Within vdW-DF-cx+SOC, cubic HfMnIrRh intermetallic (space group F$\bar{4}$3m, cubic) is found to have an average DOS within approximately ±0.2 eV of the Fermi level of 0.327 states/eV per atom, a maximum local spin moment of 3.808 μ_B and a maximum absolute site-resolved orbital moment m$_{orb}$ of 0.043 μ_B. Within PBEsol+SOC, tetragonal PtNi$_2$CuCo$_4$ intermetallic (space group P4mm, tetragonal) is found to have an average DOS within approximately ±0.2 eV of the Fermi level of 1.264 states/eV per atom, a maximum local spin moment of 1.720 μ_B and a maximum absolute site-resolved orbital moment m$_{orb}$ of 0.098 μ_B. tetragonal Sc$_3$PtNi$_2$ intermetallic (space group P4/mmm, tetragonal) was studied in PBEsol, where its average DOS within approximately ±0.2 eV of the Fermi level equals 0.606 states/eV per atom. Within PBEsol, tetragonal YSc$_2$Pd$_3$ intermetallic (space group P4/mmm, tetragonal) is found to have an average DOS within approximately ±0.2 eV of the Fermi level of 0.674 states/eV per atom. Within LDA, trigonal Pb$_5$Si$_2$C (space group P3m1, trigonal) (remark: doubtful) is found to have an average DOS within approximately ±0.2 eV of the Fermi level of 0.395 states/eV per atom. rhombohedral Ti$_3$RuCN$_3$ (space group R3m, rhombohedral) was studied in HSE06, where its average DOS within approximately ±0.2 eV of the Fermi level equals 0.370 states/eV per atom. Within PBEsol, monoclinic TiMo$_2$Si$_3$Ge$_3$ (space group C2, monoclinic) (uniaxial strain ε = +2.4% along [010]) is found to have an average DOS within approximately ±0.2 eV of the Fermi level of 0.394 states/eV per atom, a ΔE vs. the undeformed cell of 7.371 meV/atom and a stress along the uniaxial loading direction (positive for tension) of 6.641 GPa. trigonal manganese ditelluride (space group P$\bar{3}$m1, trigonal) was studied in rVV10+SOC, where its average DOS within approximately ±0.2 eV of the Fermi level equals 0.595 states/eV per atom, its maximum local spin moment equals 3.225 μ_B and its maximum absolute site-resolved orbital moment m$_{orb}$ equals 0.077 μ_B. As measured, MnTe2 (Pa-3) has an ordered moment of 4.28 μB (for Mn, at 4 K). hexagonal vanadium monocarbide (space group P6$_3$/mmc, hexagonal) (NiAs-type starting geometry) was studied in PBEsol, where its average DOS within approximately ±0.2 eV of the Fermi level equals 0.773 states/eV per atom, its mean magnitude of the group velocity on the Fermi surface equals 2.711 10⁵ m/s and its structural energy difference relative to the Cmcm form equals -168.6 meV/atom. TiTe (space group Pnma) was studied in HISS+SOC, where its average DOS within approximately ±0.2 eV of the Fermi level equals 0.164 states/eV per atom. TaTiSi (space group P-62m) (on the lattice of ZrTiSi) was studied in BLYP, where its average DOS within approximately ±0.2 eV of the Fermi level equals 0.976 states/eV per atom. Within vdW-DF3-opt2, rhombohedral iridium selenide (Ir$_3$Se$_4$) (space group R$\bar{3}$m, rhombohedral) is found to have an average DOS within approximately ±0.2 eV of the Fermi level of 0.776 states/eV per atom. Within r2SCAN, trigonal niobium cobalt nickel silicide (Nb$_3$CoNi$_2$Si$_3$) (space group P3m1, trigonal) is found to have an average DOS within approximately ±0.2 eV of the Fermi level of 0.453 states/eV per atom. rhombohedral Sc$_4$PtAu$_2$Ga intermetallic (space group R$\bar{3}$m, rhombohedral) was studied in TM, where its average DOS within approximately ±0.2 eV of the Fermi level equals 0.682 states/eV per atom. VTa (space group P4/nmm) (on the lattice of VW) was studied in WC, where its average DOS within approximately ±0.2 eV of the Fermi level equals 1.409 states/eV per atom and its mean magnitude of the group velocity on the Fermi surface equals 4.231 10⁵ m/s. orthorhombic Ba$_2$CuPd$_3$Zn$_4$ intermetallic (space group C222, orthorhombic) (uniaxial strain ε = +1% along [100]) was studied in SG4, where its average DOS within approximately ±0.2 eV of the Fermi level equals 0.457 states/eV per atom. Within SOGGA, LaIrZn (space group P-6m2) (+0.8% uniaxial strain along [1-100]) is found to have an average DOS within approximately ±0.2 eV of the Fermi level of 0.468 states/eV per atom, a mean magnitude of the group velocity on the Fermi surface of 4.240 10⁵ m/s, a ΔE vs. the undeformed cell of 0.084 meV/atom and a stress along the uniaxial loading direction (positive for tension) of 0.076 GPa. Within GAM, trigonal tungsten molybdenum chromium nitride (W$_2$Mo$_2$CrN$_5$) (space group P3m1, trigonal) (uniaxial strain ε = -0.75% along [0001]) is found to have an average DOS within approximately ±0.2 eV of the Fermi level of 0.704 states/eV per atom, a ΔE vs. the undeformed cell of 1.115 meV/atom and a stress along the uniaxial loading direction (positive for tension) of -4.418 GPa. monoclinic platinum niobium selenide (PtNb$_2$Se$_6$) (space group C2/m, monoclinic) (+0.8% equibiaxial strain in (010)) was studied in rev-vdW-DF2, where its average DOS within approximately ±0.2 eV of the Fermi level equals 0.212 states/eV per atom, its ΔE vs. the undeformed cell equals 0.748 meV/atom and its average in-plane stress (tensile positive) equals 0.794 GPa. tetragonal tantalum niobium germanide (Ta$_2$NbGe$_2$) (space group P4/mbm, tetragonal) was studied in r²SCAN+SOC, where its average DOS within approximately ±0.2 eV of the Fermi level equals 0.573 states/eV per atom. Ga2NSb (space group Pmc21) (at 2 GPa) was studied in HSEsol+SOC, where its average DOS within approximately ±0.2 eV of the Fermi level equals 0.118 states/eV per atom. fluorite-type PtSn2 (space group Fm-3m) (+2% biaxial strain in the (111) plane, other dimensions held) was studied in PBEsol, where its average DOS within approximately ±0.2 eV of the Fermi level equals 0.369 states/eV per atom, its mean magnitude of the group velocity on the Fermi surface equals 8.688 10⁵ m/s, its ΔE vs. the undeformed cell equals 12.62 meV/atom and its average in-plane stress (tensile positive) equals 4.332 GPa. tetragonal cobalt hafnium germanide (Co$_2$HfGe$_2$) (space group I4/mmm, tetragonal) was studied in WC, where its average DOS within approximately ±0.2 eV of the Fermi level equals 0.611 states/eV per atom. Within TM, Ti2GaN (space group R-3m) (+0.75% shear strain between [1-100] and [0001]) is found to have an average DOS within approximately ±0.2 eV of the Fermi level of 0.403 states/eV per atom, a mean magnitude of the group velocity on the Fermi surface of 3.531 10⁵ m/s, a ΔE vs. the undeformed cell of 0.317 meV/atom and a shearing stress (τ) of 0.897 GPa. Within HSE06, CaCuSi2 (space group P63/mmc) (remark: doubtful: the k-mesh, or the interpolation on it, may be too coarse) is found to have an average DOS within approximately ±0.2 eV of the Fermi level of 0.222 states/eV per atom. ZrMoSe3Te (space group P3m1) was studied in TM, where its average DOS within approximately ±0.2 eV of the Fermi level equals 0.335 states/eV per atom. Within HSE06, tetragonal CoAuNi intermetallic (space group I4mm, tetragonal) (remark: doubtful: the cell isn't fully relaxed) is found to have an average DOS within approximately ±0.2 eV of the Fermi level of 0.428 states/eV per atom, a spin polarization near the Fermi level of -55.49 % and a maximum local spin moment of 2.341 μ_B. Ti3Co2Al3 (space group P-62m) was studied in PBEsol+SOC, where its average DOS within approximately ±0.2 eV of the Fermi level equals 0.526 states/eV per atom. Ga3AlN2P2 (space group P3m1) (-0.75% uniaxial strain along [11-20]) was studied in PBEsol, where its average DOS within approximately ±0.2 eV of the Fermi level equals 0.092 states/eV per atom, its ΔE vs. the undeformed cell equals 0.315 meV/atom and its stress along the uniaxial loading direction (positive for tension) equals -0.922 GPa. trigonal VTi$_2$SiC$_4$ (space group P3m1, trigonal) (uniaxial strain ε = -0.5% along [11$\bar{2}$0]) was studied in MS-PBEl, where its average DOS within approximately ±0.2 eV of the Fermi level equals 0.285 states/eV per atom. diamond cubic elemental tin (at 1 GPa) was studied in PBEsol, where its average DOS within approximately ±0.2 eV of the Fermi level equals 0.058 states/eV per atom. Within r²SCAN+rVV10, a (101)-oriented surface of tetragonal VRh intermetallic (space group P4/mmm, tetragonal) (4.3 Å thick film) (remark: doubtful: the cells may differ in a second way, such as a distortion that only some of them made, so their differences needn't come from the stated change) is found to have an average DOS within approximately ±0.2 eV of the Fermi level of 1.641 states/eV per atom.